{"formula": "Ta₂MnSi₆", "sg": "No. 21", "xc": "GGA-PBE", "maximum on-site magnetic moment [μB]": 0.98, "magnetization [T]": 0.08, "magnitude of the spin polarisation P at the Fermi energy [%]": 60, "magnetic energy difference ΔE = E_other − EFM (lowest-energy other order) [meV per magnetic atom]": 22}
{"formula": "Be₂MnO₃", "sg": "No. 9", "xc": "r²SCAN+U", "maximum on-site magnetic moment [μB]": 3.92, "magnetization [T]": 0.00, "magnetic energy difference ΔE = E_other − EFM (lowest-energy other order) [meV per magnetic atom]": -146}
{"formula": "EuBr₂", "sg": "No. 225", "xc": "r²SCAN+rVV10", "maximum on-site magnetic moment [μB]": 6.93, "magnetization [T]": 0.84, "magnetic energy difference ΔE = E_other − EFM (lowest-energy other order) [meV per magnetic atom]": 2}
{"formula": "NiMnO₃", "sg": "No. 63", "xc": "r²SCAN+rVV10", "remark": "the magnetic order is undecided", "maximum on-site magnetic moment [μB]": 2.68, "magnetization [T]": 0.00, "magnitude of the spin polarisation P at the Fermi energy [%]": 0.0, "magnetic energy difference ΔE = E_other − EFM (lowest-energy other order) [meV per magnetic atom]": -53, "experimental value": "NiMnO3 (R-3): ordered moment 2.2 μB (for Mn, neutron diffraction); NiMnO3 (ilmenite, R-3): saturation magnetisation 0.126 T (298 K)"}
{"formula": "BaMnGe", "sg": "No. 129", "xc": "GGA-PBE", "maximum on-site magnetic moment [μB]": 3.33, "magnetization [T]": 0.00, "magnitude of the spin polarisation P at the Fermi energy [%]": 0.0, "magnetic energy difference ΔE = E_other − EFM (lowest-energy other order) [meV per magnetic atom]": -138, "experimental value": "ordered moment 3.7 μB (for Mn, by neutron diffraction)"}
{"formula": "LaGd₇Be₄O₁₆", "sg": "No. 1", "xc": "r²SCAN", "remark": "the magnetic order is undecided", "maximum on-site magnetic moment [μB]": 6.87, "magnetization [T]": 0.25, "magnetic energy difference ΔE = E_other − EFM (lowest-energy other order) [meV per magnetic atom]": -2}
{"formula": "β-pyrochlore CsW₂O₆", "xc": "r²SCAN", "maximum on-site magnetic moment [μB]": 0.23, "magnetization [T]": 0.08, "magnitude of the spin polarisation P at the Fermi energy [%]": 100}
{"formula": "Y₂Mg₂In", "sg": "No. 139", "xc": "r²SCAN", "maximum on-site magnetic moment [μB]": 0.15, "magnetization [T]": 0.00, "magnitude of the spin polarisation P at the Fermi energy [%]": 0.0, "magnetic energy difference ΔE = E_other − EFM (lowest-energy other order) [meV per magnetic atom]": -5}
{"formula": "Li2Ni6B", "sg": "P4/mmm", "xc": "r²SCAN", "maximum on-site magnetic moment [μB]": 0.77, "magnetization [T]": 0.28, "magnitude of the spin polarisation P at the Fermi energy [%]": 63, "magnetic energy difference ΔE = E_other − EFM (lowest-energy other order) [meV per magnetic atom]": 9}
{"formula": "GdAgGe", "sg": "No. 189", "xc": "r²SCAN+rVV10", "remark": "the magnetic order is undecided", "maximum on-site magnetic moment [μB]": 7.11, "magnetization [T]": 0.44, "magnitude of the spin polarisation P at the Fermi energy [%]": 11, "magnetic energy difference ΔE = E_other − EFM (lowest-energy other order) [meV per magnetic atom]": -9}
{"formula": "Mn₃FeO₈", "sg": "No. 65", "xc": "r²SCAN+U", "maximum on-site magnetic moment [μB]": 3.50, "magnetization [T]": 0.00, "magnitude of the spin polarisation P at the Fermi energy [%]": 0.0, "magnetic energy difference ΔE = E_other − EFM (lowest-energy other order) [meV per magnetic atom]": -20.9}
{"formula": "Ti₆Ni₇Al₈Si₈", "sg": "No. 225", "xc": "r²SCAN", "remark": "the magnetic order is undecided", "maximum on-site magnetic moment [μB]": 0.14, "magnetization [T]": 0.03, "magnitude of the spin polarisation P at the Fermi energy [%]": 35, "magnetic energy difference ΔE = E_other − EFM (lowest-energy other order) [meV per magnetic atom]": 1}
{"formula": "Ca₂RhOsO₆", "sg": "No. 14", "xc": "r²SCAN", "remark": "the magnetic order is undecided", "maximum on-site magnetic moment [μB]": 1.27, "magnetization [T]": 0.31, "magnetic energy difference ΔE = E_other − EFM (lowest-energy other order) [meV per magnetic atom]": 0.0}
{"formula": "PbMnO₃", "sg": "No. 148", "xc": "r²SCAN+U+rVV10", "maximum on-site magnetic moment [μB]": 2.59, "magnetization [T]": 0.00, "magnetic energy difference ΔE = E_other − EFM (lowest-energy other order) [meV per magnetic atom]": -2.5}
{"formula": "RbMn4As3", "sg": "R3m", "xc": "r²SCAN+rVV10", "maximum on-site magnetic moment [μB]": 4.08, "magnetization [T]": 0.00, "magnetic energy difference ΔE = E_other − EFM (lowest-energy other order) [meV per magnetic atom]": -311.8}
{"formula": "LiEuSb", "sg": "No. 62", "xc": "r²SCAN+rVV10", "maximum on-site magnetic moment [μB]": 6.89, "magnetization [T]": 1.06, "magnitude of the spin polarisation P at the Fermi energy [%]": 100, "magnetic energy difference ΔE = E_other − EFM (lowest-energy other order) [meV per magnetic atom]": 13}